Simulation summary

rhombohedral O13 Pb4 Te1 Ti3 [R3m] by DFT (r2SCAN) => formation energy -2.2 eV atom⁻¹
GdVO3 [Pc] by r²SCAN+U shifted to the HSE06 gap => 589 nm refractive index along an indicatrix axis inclined at 25° to a 2.35, refractive index along the b axis at 589 nm 2.38, refractive index n for 589 nm light polarised at 26° to the c axis 2.41
triclinic C10H12ClNO [P-1] by r²SCAN+rVV10 shifted to the HSE06 gap => refractive index at 589 nm for light polarized at 41° to b 1.58, 589 nm refractive index along an indicatrix axis inclined at 37° to a 1.82, refractive index n for 589 nm light polarised at 53° to the c axis 1.90
Heusler Co2ZrSn [Fm-3m] by DFT (r2SCAN) => √⟨u²⟩ per Cartesian component for Co at 298 K 0.072 Å, √⟨u²⟩ per Cartesian component for Zr at 298 K 0.059 Å, √⟨u²⟩ per Cartesian component for Sn at 298 K 0.062 Å
trigonal Al1 O8 Rb1 S2 [P-3m1], p-type conduction by r²SCAN+SOC => S at carrier concentration 1e+18 cm⁻³ and T = 300 K 797 μV K⁻¹, S at carrier concentration 1e+19 cm⁻³ and T = 300 K 599 μV K⁻¹, S at carrier concentration 1e+20 cm⁻³ and T = 300 K 401 μV K⁻¹, S at carrier concentration 1e+21 cm⁻³ and T = 300 K 203 μV K⁻¹
monoclinic F5 Sr1 Tl1 [C2/c], 300 K by DFT (r2SCAN) => lattice contribution to the thermal conductivity 1.5 W/mK, lattice thermal conductivity without isotope scattering 1.5 W/mK, phonon thermal conductivity for a grain size of 100 nm 1.4 W/mK, lattice heat diffusivity 0.54 mm²/s, constant-volume volumetric heat capacity ρc_v 2.75 MJ/(m³ K), Cv-weighted anharmonic phonon linewidth as % of frequency 6.7
cubic Fe1 Ga1 Rh1 Zr1 [F-43m] by DFT (r2SCAN) => lattice parameter a 6.152 Å, ρ_calc 9.120 g cm⁻³, average nearest-neighbor distance ⟨dNN⟩ 2.664 Å, shortest Fe–X distance (X in the first shell) 2.664 Å, largest Fe–ligand distance in the first coordination shell 2.664 Å
NaErO2 [R-3m] by DFT (r2SCAN) => B0 96 GPa
monoclinic Ac1 O5 Sb1 Zn1 [C2/c] by DFT (r2SCAN) => main component Vzz of the EFG tensor at Zn 3.89 ×10²¹ V/m², quadrupole asymmetry parameter for zinc 0.10, magnitude of the Zn quadrupole coupling constant 11.5 MHz, highest nuclear quadrupole resonance frequency of zinc 3.44 MHz, main component Vzz of the EFG tensor at Ac 58.9 ×10²¹ V/m², quadrupole asymmetry parameter for actinium 0.25
trigonal C3 Mo1 Ta2 V3 [P3m1] by DFT (PBEsol) => c33 470.7 GPa, c44 99.20 GPa, VRH Poisson's ratio 0.277, speed of sound (longitudinal, polycrystalline) 6.538 km s⁻¹, transverse wave speed cT in a polycrystalline solid 3.632 km s⁻¹, ΘD (elastic) 527.2 K
C32H32CuN2O10 [P-1] by r²SCAN+rVV10 => NN H–O separation 0.98 Å, NN H–C separation 1.08 Å, NN C–O separation 1.23 Å, first-neighbor distance r(C–C) 1.34 Å, NN N–C separation 1.34 Å, NN Cu–O separation 1.96 Å
cubic Ca1 Mg1 Zn4 [F-43m] by DFT (r2SCAN) => real permittivity ε′ at 633 nm -12, imaginary part of the dielectric function at 633 nm 25
trigonal F6 K1 Ni1 Tl1 [P-31c] by r²SCAN+U => electron density-of-states effective mass 0.66 m_e, 300 K effective density of conduction-band states NC 1.3e+19 cm⁻³, energy difference from the first conduction band to the next with the same spin 0.23 eV, spin splitting between the conduction band edges 0.05 eV, effective hole mass for density of states calculations 31 m_e, valence band effective density of states Nv at 300 K 4.3e+21 cm⁻³
monoclinic Cd2 Cu1 Ga1 S4 [Cm], Ge_{Ga}, 1 in every 4 substituted by DFT (r2SCAN) => lattice parameter a 14.59 Å, lattice parameter b 3.991 Å, c-axis length 6.791 Å, ⟨dNN⟩ (dopant site, 4-fold coordination) 2.452 Å, relative change in volume per atom 1.004 %
orthorhombic Ga9 Rh4 Y11 [Cmmm] by DFT (r2SCAN) => orbital-resolved DOS at EF for Y 4d (eV⁻¹ per Y atom) 0.56, orbital-resolved DOS at EF for Rh 4d (eV⁻¹ per Rh atom) 0.29, orbital-resolved DOS at EF for Ga 4s (eV⁻¹ per Ga atom) 0.024, orbital-resolved DOS at EF for Ga 4p (eV⁻¹ per Ga atom) 0.34
tetragonal Al2 Fe1 Rh1 [P4/mmm] by DFT (r2SCAN) => magnitude of the Al quadrupole coupling constant 1.24 MHz, highest nuclear quadrupole resonance frequency of aluminum 0.342 MHz
orthorhombic Ag3 S2 Se2 V1 [Cmm2], p-type conduction by r²SCAN+SOC (remark: The undoped crystal's own electrons and holes change the coefficient by 10 μV/K or more up to 10¹⁸ per cm³ at 600 K and up to 10¹⁹ at 900 K, and the second set's often at heavier doping and lower temperature too. Those values hang on the gap, and on giving electrons and holes the same relaxation time. r2SCAN usually makes a gap too narrow. HSE06 gives these bands a gap of 1.57 eV) => S at carrier concentration 1e+18 cm⁻³ and T = 900 K 429 μV K⁻¹, S at carrier concentration 1e+19 cm⁻³ and T = 900 K 462 μV K⁻¹, S at carrier concentration 1e+20 cm⁻³ and T = 900 K 329 μV K⁻¹, S at carrier concentration 1e+21 cm⁻³ and T = 900 K 147 μV K⁻¹
tetragonal Al1 Cu1 Hg2 Se4 [I-4] by r²SCAN+SOC (remark: The undoped crystal's own electrons and holes change the coefficient by 10 μV/K or more up to 10¹⁸ per cm³ at 300 K, up to 10¹⁹ at 600 K and up to 10²⁰ at 900 K, and the second set's often at heavier doping and lower temperature too. Those values, of which some even have their sign reversed, hang on the gap, and on giving electrons and holes the same relaxation time. r2SCAN usually makes a gap too narrow. HSE06 gives these bands a gap of 0.82 eV) => intrinsic carrier concentration at 300 K 1.5e+17 cm⁻³, intrinsic carrier concentration at 600 K 2e+18 cm⁻³, intrinsic carrier concentration at 900 K 7.5e+18 cm⁻³
MoSi2(110)/Si(001) contact by DFT (r2SCAN) (remark: an idealized interface; this method failed its lab check) => electron Schottky barrier height 0.61 eV, p-type Schottky barrier height 0.17 eV
bixbyite In2O3, V_{O}-Zr_{In} associate by DFT (r2SCAN) => lowest energy found at a separation of 3.83 Å relative to the nearest-neighbor pair (charge state +3) -0.32 eV, lowest energy found at a separation of 4.03 Å relative to the nearest-neighbor pair (charge state +3) -0.43 eV, lowest energy found at a separation of 4.28 Å relative to the nearest-neighbor pair (charge state +3) -0.48 eV, lowest energy found at a separation of 4.3 Å relative to the nearest-neighbor pair (charge state +3) -0.49 eV, lowest energy found at a separation of 4.31 Å relative to the nearest-neighbor pair (charge state +3) -0.37 eV, lowest energy found at a separation of 4.34 Å relative to the nearest-neighbor pair (charge state +3) -0.36 eV
monoclinic Co1 Ge1 O1 S1 [P2_1/m] by r²SCAN+rVV10 (remark: elastically unstable) => elastic constant C44 -9.1 GPa, elastic constant C55 11.6 GPa, elastic constant C66 67.1 GPa, elastic constant C15 -0.5 GPa, elastic constant C25 -0.4 GPa, elastic constant C35 0.0 GPa
rhombohedral O8 Pt3 Sr2 (20-25) [R-3m], outermost layer Sr, subsurface 4 O by DFT (r2SCAN) => displacement of surface strontium atoms away from the middle of the slab -0.24 Å
P4mm BaTiO3(100) on F-43m SiC(110) by r²SCAN+rVV10 with HSE06 band edges => valence band offset of BaTiO3 with respect to SiC -1.68 eV, conduction band offset of BaTiO3 with respect to SiC -0.62 eV
V (110)/tetragonal zirconia-type HfO2 (001) by r²SCAN+rVV10 (remark: this method failed a lab check: a work of adhesion's change between two substrates) => work of interfacial separation per unit area 2.89 J m-2, W_adh (upper limit 2 × metal surface energy) 2.89 J m-2, contact angle 90.6 deg
C10H10CdCl2N2 [P21/c] by r²SCAN+rVV10 => effective mass of electrons 5.00 m_e
Zr2Rh3Cu4 [C2/m] by DFT (r2SCAN) => plasma frequency 3.33 eV, rms electron group velocity at EF 3.31 ×10⁵ m/s, ρ·λ 16.3 ×10⁻¹⁶ Ω m², minimum plasma frequency 3.22 eV, maximum plasma frequency 3.47 eV, resistivity scaling figure of merit ρλ for the best axis 15.9 ×10⁻¹⁶ Ω m²
tetragonal Al1 Pt4 Sc3 [P4/mmm] by DFT (r2SCAN) => imaginary part of the interband dielectric function at 3 eV 4.6, imaginary part of the interband dielectric function at 5 eV 15
Nb2Co4Zn3 [C2/m] by DFT (r2SCAN) => maximum local spin magnetic moment μ_spin within a sphere 1.63 Bohr magnetons
orthorhombic Ga1 O4 Sc1 Zn1 [Imma] by DFT (r2SCAN) (remark: without LO-TO splitting) => maximum zone-center phonon frequency (no LO-TO splitting) 671 cm-1
hexagonal Al1 La3 Mg1 Se7 [P6_3] by r²SCAN+rVV10 and r²SCAN => max. thickness-shear k² 19.3 %, largest effective e31 of a substrate-clamped film 1.34 C/m², maximum harvesting FOM (e31,f)²/(ε_0ε_r) 8.7 GPa
orthorhombic Ni1 Si1 [Pmmn] by DFT (r2SCAN) (remark: metallic, and in good metals electrons carry most of the heat) => κe (Wiedemann–Franz, 300 K) 76 W/mK, ratio of bulk to shear moduli (K/G) 2.29, speed of sound (longitudinal) 6.79 km s⁻¹, S-wave velocity VS 3.57 km s⁻¹, average speed of sound 3.99 km s⁻¹, TD 529 K, lower limit of lattice thermal conductivity 1.5 W/mK; vs experiment: Ni1 Si1 (Pnma): Debye temperature 497 K (single crystal, calorimetric, T^3 term of the low-temperature specific heat)
orthorhombic Ir2 Ni1 Rh1 [Pmm2] by DFT (r2SCAN) => formation energy 0.0 eV atom⁻¹